DFT results

When PbZrF8 (No. 119) is calculated with r²SCAN+rVV10, the net moment is 0.0 μB/atom. We ran DFT-PBEsol on CuAu-ordered Ga0.5Al0.5As and found that its calculated band gap is 1.0 eV. When unstrained SiC (zincblende, F-43m) is measured, the electron mass is 0.31 m_e. We ran GFN1-xTB (tight binding) on 3C-carborundum (No. 216) (uniaxially strained by +1% along [110]) (remark: doubtful: the result may have an error that comes from the set-up or the analysis) and found that its mean electron mass is 0.43 m_e. We ran DFT (LDA) on AuInO2 (No. 194) (remark: doubtful) and found that its density of states within about 0.2 eV of the Fermi level is 0.044 states/eV per atom. When half-Heusler LuNiBi (-1.5% biaxial strain parallel to (001)) is calculated with DFT-r2SCAN, the lowest optical phonon at the zone centre (negative if imaginary) is 129.4 cm⁻¹. When IrPS (P213) is calculated with DD-r²SCANH with spin-orbit coupling, the excess of the least direct gap over the band gap by DD-r2SCANH is 0.54 eV. When NaCa3Ag2P3 (No. 38) is calculated with DFT-HSE06, the calculated least direct gap is 1.02 eV. We ran DFT-HSE06 on NaBH4S4 (No. 7) and found that its calculated least direct gap is 5.09 eV. We ran DFT-PBE on a (001)-oriented HgCo2S2 surface (No. 139) (nonmagnetic calculation) and found that its surface energy is 0.0 J/m2. When SiB4N5 (No. 44) is calculated with DFT-PBE, the density is 1.73 g/cm³, the energy above competing phases is 77 meV/atom and the cohesive energy is 6.71 eV/atom. We ran DFT-r2SCAN on NiPS4 (P42/mcm) and found that its net moment is 0.0 μB/atom. When caesium metaphosphate (No. 4) is calculated with DFT-r2SCAN, the volume is 20 Å³/atom. When Li5Rh6B4 (No. 123) is calculated with DFT-r2SCAN, the energy of formation is -0.5 eV/atom. When Hf2NbC2N (No. 156) is calculated with DFT-PBEsol, the elastic constant C33 is 493.5 GPa, the elastic constant C44 is 214.4 GPa, the Drude plasma energy (mean over directions) is 4.822 eV, the Drude plasma energy (in the basal plane) is 5.141 eV, the Drude plasma energy (along c) is 4.111 eV and the resistivity times mean free path, ρλ (mean over directions) is 13.85 10⁻¹⁶ Ω m². We ran DFT-r2SCAN on U2FeOs (No. 198) and found that its net moment is 0.0 μB/atom. When Cs2Cr2Cl5F (No. 5) is calculated with r²SCAN+U+rVV10, the largest atomic moment is 3.47 μB, the magnetisation is 0.00 T and the lead of parallel spins over the best other order is -14 meV per magnetic atom. When GaScAl2O6 (No. 146) (-1.5% biaxial strain parallel to (0001)) is calculated with DFT-PBEsol, the hole mass (harmonic mean over directions) is 1.610 m_e, the energy relative to the unstrained cell is 6.909 meV/atom and the mean in-plane stress, positive in tension is -7.407 GPa. When SiBr2Cl4 (No. 5) is calculated with r²SCAN+rVV10, the density is 2.43 g/cm³ and the cohesive energy is 2.89 eV/atom. When Ca (Fm-3m) is measured, the bulk modulus is 17.2 GPa. We ran PET-MAD-S 1.6 (machine-learned potential) on fcc calcium metal and found that its bulk modulus is 18 GPa. When Tc2PdAl2 (No. 139) is calculated with PBEsol with the coupling to phonons, the Sommerfeld coefficient γ is 6.13 mJ/(mol K²). When Na4ICl3 (Pm-3m) is calculated with DFT-PBE, the shear modulus (Hill average) is 11.96 GPa, the Young's modulus (Hill average) is 30.16 GPa, the highest zone-centre vibration of the computed cell is 227.7 cm⁻¹, the energy of mixing from NaCl and NaI in the Fm-3m structure is 52.41 meV/atom, the Poisson's ratio (Hill average) is 0.261 and the longitudinal speed of sound in a polycrystal is 3.799 km/s. We ran PBEsol+DMFT at 1200 K on rhombohedral cobalt zirconium hexafluoride (No. 148) (double counting: following, kelvin: 1200) and found that its magnetic ions' share of the states at the poorer edge of the gap by DMFT, taken as 0 if there is no gap or a wide band sets it is 1 %. When Ti4CN3 (No. 123) is calculated with DFT-PBEsol, the elastic constant C33 is 627.7 GPa, the elastic constant C44 is 185.0 GPa, the Poisson's ratio (Hill average) is 0.212, the longitudinal speed of sound in a polycrystal is 10.27 km/s, the transverse speed of sound in a polycrystal is 6.207 km/s and the elastic Debye temperature is 966.8 K. We ran DFT-r2SCAN on LuScPt2In (No. 127) and found that its net moment is 0.0 μB/atom. Experiment gives K3Sb (Fm-3m) a volume of 38.29 Å³/atom (diffraction). We ran DFT-r2SCAN on cubic tripotassium antimonide and found that its volume is 38 Å³/atom. Experiment gives Cu(OH)Cl (hexagonal) a density of 3.78 g/cm³. We ran DFT-r2SCAN on Cu(OH)Cl (P21/c) and found that its density is 3.75 g/cm³, its energy above competing phases is -4 meV/atom and its cohesive energy is 3.47 eV/atom. We ran DFT-r2SCAN on K2OsO4 (Amm2) and found that its largest atomic moment is 0.67 μB, its magnetisation is 0.00 T and its lead of parallel spins over the best other order is -57 meV per magnetic atom. We ran DFT-PBE on In (I4/mmm) (+3% uniaxial strain along [100], other dimensions held) (remark: doubtful) and found that its energy relative to the unstrained cell is 2.856 meV/atom. When Zr5Ge3B (No. 193) is calculated with a learned potential, quasi-harmonic to first order, on a structure that the potential relaxed and DFT didn't, the thermal expansion along c at 300 K by a learned potential is 10.6 10⁻⁶/K. We ran r²SCAN+U on CoMn(SeO3)2 (P21/c) and found that its volume is 12 Å³/atom. In the lab, SnO2 (P42/mnm) at ambient pressure shows a volume of 11.91 Å³/atom (diffraction). When rutile stannic oxide (No. 136) (at p = 4 GPa) is calculated with SevenNet-l3i5+D3(BJ) (machine-learned potential), the volume is 12 Å³/atom. When hexagonal tungsten monocarbide (No. 187) (+2% biaxial strain parallel to (0001)) is calculated with DFT-PBE, the lowest optical phonon at the zone centre (negative if imaginary) is 544.4 cm⁻¹.